Computed values

compound, symmetry, system, theory, remark, calculated bandgap energy [eV], measured
C4H2Cl2N2S, "P21/c, No. 14", -, HSE06, -, 3.36, -
UMgNa2Te4, "P2/m, No. 10", -, HSE06, -, 1.60, -
FeLa2LiO6, "R-3, No. 148", -3% biaxial strain parallel to (11-20), HSE06, not the ground state; doubtful: two programs disagree under PBEsol, 2.41, -
K2SbAsF10, "P-1, No. 2", -, r2SCAN+rVV10, -, 4.03, -
Zn2CuSrF8, "Cmmm, No. 65", -, HSE06, -, 4.43, -
IBrCl2, "P-1, No. 2", -, HSE06+D3, -, 2.71, -
Ir3Ti4, -, "(10-10)-oriented slab, ~13 Å thick, outermost Ti replaced by Nb", HISS, -, 0.00, -
Ru2SrKO8, "C2/m, No. 12", -, r2SCAN, -, 0.00, -
alpha-PbO2-type germanium dioxide, -, "[001], [010] shear strain component = +3.6%", HSE06, -, 4.08, "unstrained GeO2 (rutile, P42/mnm): band gap 4.6 eV (single crystal, spectroscopic ellipsometry)"
PuLiKCl5, "C2/c, No. 15", -, HSE06, -, 3.52, -
CsBr4, P21/c, -, HSE06, -, 3.11, -
Ti8CN3, "C2/m, No. 12", -, r2SCAN, -, 0.00, -
Mn10ZrSi2, "P21, No. 4", -, r2SCAN, -, 0.00, -
In2ScF5, "C2/c, No. 15", -, HSE06, -, 2.76, -
tetragonal perovskite strontium hafnate, -, "(100) in-plane biaxial strain of +4.5%, no out-of-plane cell relaxation", HISS, -, 6.06, "unstrained SrHfO3 (cubic perovskite, Pm-3m): band gap 6.1 eV"
ScAc2TmS6, "P21/c, No. 14", -, HSE06, 4f levels left out, 3.13, -
Al2CuSe3I, "Cm, No. 8", -, HSE06, -, 2.36, -
C19H16ClNO2, "P-1, No. 2", -, HSE06, -, 3.74, -
BiIn2AuSe2, "I-4m2, No. 119", -, HSE06, -, 0.00, -
Cr2Ti2O7, C2/m, -, HSE06, -, 3.81, -
ScAg2Cl5, "Cmcm, No. 63", -, HSE06, -, 4.06, -
BaGe3Te4, "Pm, No. 6", "(100) in-plane biaxial strain of +1.5%, no out-of-plane cell relaxation", B3LYP, -, 1.44, -
Ni8Pd2CoMn, "P-1, No. 2", -, HSE06, -, 0.00, -
AlFeCu2O4, "P-3m1, No. 164", -, r2SCAN, -, 0.42, -
V3ZnCu, I4mm, -, r2SCAN+SOC, -, 0.00, -
ordered Sn0.125Ge0.25Si0.625, "Pmm2, No. 25", "(100) in-plane biaxial strain of -3.6%, no out-of-plane cell relaxation", PBEsol, -, 0.00, -
Ti2Sn3, Cmce, -, r2SCAN, -, 0.00, -
PtCa2As2, "C2/m, No. 12", -, HSE06, -, 0.00, -
GdTi0.5Cr0.5O3, Pnma, random alloy, HSE06, -, 1.92, -
Pt3Ti2S5Se5, "Cm, No. 8", -, HSE06+D3(BJ), "doubtful: the cells may differ in a second way, such as a distortion that only some of them made, so their differences needn't come from the stated change", 0.76, -
V2PaLi3Te6, "C2/m, No. 12", -, HSE06, -, 1.91, -
MgLuAu2Zn2, P-3m1, -, HSE12, -, 0.00, -